Calculated properties

1. NbNiB [Cmcm]: r2SCAN density 8.11 g/cm³, cohesive energy 6.35 eV/atom, states at Fermi level 0.41 per eV per atom
2. Ti4InC3 [P63/mmc]: r2SCAN volume 12.6 Å³ per atom
3. Sc2TaAlC2 [P63/mmc], wavelength: 633, thickness: 10: PBEsol least plasma energy over polarisations 1.73 eV, ratio of the second-greatest to the greatest of the three principal plasma energies 1, reflectance at 633 nm 51 %, plasmonic quality −ε1/ε2 at 633 nm 0.00, lightness L* 74, redness a* 5
4. CsCl [R-3m]: PBE volume 37.4 Å³ per atom [measured: CsCl (Pm-3m): volume 35.04 Å³/atom (diffraction)]
5. Mn2PtBe3 [P63/mmc]: r2SCAN density 8.06 g/cm³, cohesive energy 4.39 eV/atom, states at Fermi level 0.065 per eV per atom
6. CaNiCu3Al [Amm2]: r2SCAN resistivity at 300 K 11.4 μΩ cm
7. ScInN2 [R-3m], +1.8% shear strain between [0001] and [1-100]: PBEsol Poisson's ratio (Hill average) 0.264, longitudinal speed of sound in a polycrystal 7.210 km/s, transverse speed of sound in a polycrystal 4.084 km/s, elastic Debye temperature 593.6 K
8. BaHI [P4/nmm]: r2SCAN volume 29.3 Å³ per atom [measured: volume 28.73 Å³/atom (diffraction)]
9. FeRhF6 [R-3]: r2SCAN net magnetic moment 0.62 μB per atom
10. LiLu(CN2)2 [C2/m]: HSE06 calculated least direct gap 5.03 eV, density 4.36 g/cm³
11. 4H-Ag [P63/mmc], ε_biax = -4.5% in the (0001) plane: PET-OMat-S (machine-learned potential) energy relative to the unstrained cell 42.06 meV/atom, mean in-plane stress, positive in tension -9.687 GPa
12. U3AsP3 [Cc]: r2SCAN energy given off in reacting with ice 1.84 eV per molecule
13. MoCd4S2 [P3m1]: r2SCAN+rVV10 density 7.20 g/cm³, energy above competing phases 80 meV/atom, cohesive energy 2.87 eV/atom, states at Fermi level 0.39 per eV per atom
14. K3PrS3 [R-3c]: r2SCAN density 2.96 g/cm³
15. Heusler LuPd2Sn: PET-OMAD-S (machine-learned potential) longitudinal speed of sound in a polycrystal 3.739 km/s, transverse speed of sound in a polycrystal 1.640 km/s, elastic Debye temperature 209.8 K [measured: Debye temperature 246 K (cubic L21 Heusler, ceramic, calorimetric, relaxation calorimetry)]
16. Li2PtSn(111) surface [F-43m]: r2SCAN surface energy 0.80 J/m²
17. Na2Sr2PbO5 [P-1]: PBEsol, Reuss's bound at 300 K Reuss bulk modulus at 300 K by PBEsol 70.3 GPa
18. K2TiAt6 [P21/c], spin polarisation off: r2SCAN+rVV10 formation energy -0.99 eV per atom
19. NaCrTi3O8 [Cm], element: Li: r2SCAN+U largest strain on filling it with Li 3.3 %, mean voltage of filling it with Li 1.28 V, capacity on filling it with Li 76 mAh/g
20. Li3Ti3Cl14 [P1]: r2SCAN+rVV10 volume 23.8 Å³ per atom
21. Ag2Te [Cmcm]: DD-r2SCANH with spin-orbit coupling excess of the least direct gap over the band gap by DD-r2SCANH 0.01 eV
22. Nd2VO4(PO4) [Pc]: r2SCAN (remark: 4f moments left out) net magnetic moment 0.00 μB per atom
23. Ga4SbAs3 [P-43m]: PBEsol shear modulus (Hill average) 38.91 GPa, Young's modulus (Hill average) 97.05 GPa, highest zone-centre vibration of the computed cell 250.1 cm⁻¹, energy of mixing from GaSb and GaAs in the F-43m structure 25.11 meV/atom, Poisson's ratio (Hill average) 0.247, Vickers hardness (empirical estimate) 5.875 GPa
24. KPt3RhO8 [R-3m]: r2SCAN shear modulus 29 GPa, Young's modulus 74 GPa